BiOBr(001) [P4/nmm]/SnO(001) [P4/nmm] heterojunction | r2SCAN+rVV10 with HSE06 band edges | Ev(film) - Ev(substrate) -3.43 eV | Ec(film) - Ec(substrate) -0.878 eV
rock-salt LiCl, r2SCAN-optimized structure | G0W0 from r2SCAN | calculated lowest direct bandgap 9.55 eV [experiment: band gap = 9.4 eV]
SrSn(PO4)2 in C2/c, at T = 300 K | r²SCAN | median free path of the heat carriers 26 nm | thermal-conductivity-weighted median phonon group velocity 2.9 km s⁻¹ | median phonon lifetime (heat-carrying modes) 7.9 ps
TiN on GaAs(110) | r²SCAN | interface energy E_int 1.77 J/m2
La3OsO7 in Cmcm | r²SCAN | hull distance 0.0 meV per atom | atomisation energy per atom 6.61 eV per atom | calculated density 7.43 g cm⁻³ | formation energy with SOC -2.990 eV per atom
Ir3B in R-3c, (11-23) surface | r²SCAN | workfunction 5.5 eV
Mg4Ag2ZnGa2 in P-1 | r²SCAN | 4p-projected electron count per Ga site in the occupied bands 3.1 | EF-referenced center of mass of the occupied Ga 4p partial DOS -2.84 eV
ZrFe4Si2 in Pnnm | r2SCAN + SOC | magnetocrystalline anisotropy energy per unit volume 0.59 MJ/m³ | magneto-crystalline anisotropy energy E_MCA 0.086 meV per magnetic atom | magnetic anisotropy field HK 1.3 T | hardness parameter κ 0.75 | upper limit of the energy product 263 kJ/m³ | magnetization due to electron spin 1.15 T
Pt(111) [Fm-3m] grown on Ca3VN3(010) [Cmcm] | r2SCAN+rVV10 (remark: this method failed a lab check: work of separation) | ideal work of separation 2.11 J/m2
Ge3Si3N8 in C2 | r²SCAN | calculated energy gap 3.5 eV
NH4NaNi3(P2O7)2·2H2O in C2/c | r2SCAN+U | 2p-projected electron count per N site in the occupied bands 4.2 | centroid of the occupied N 2p PDOS (E_VBM = 0) -7.92 eV | 1s-projected electron count per H site in the occupied bands 0.4 | centroid of the occupied H 1s PDOS (E_VBM = 0) -7.71 eV
α-YSF, at T = 300 K | r²SCAN | ω at 50% κph accumulation 90 1/cm | ω at 90% κph accumulation 235 1/cm
Ba3Nb2O8(01-15) [R-3m] grown on Ga2O3(100) [C2/m] | r2SCAN+rVV10 | ideal work of separation 1.09 J/m2 | shortest interatomic distance across the interface 1.94 Å | interfacial dipole shift -0.869 eV
Mn in Cmcm | r²SCAN | smallest manganese–manganese separation d_min 2.62 Å
BaAu2Al2 in P4/nmm, at 1 GPa | r²SCAN | volumetric change -1.345 %
WMoSi2 in P-6m2 | SCAN | atomic volume 15 Å³ per atom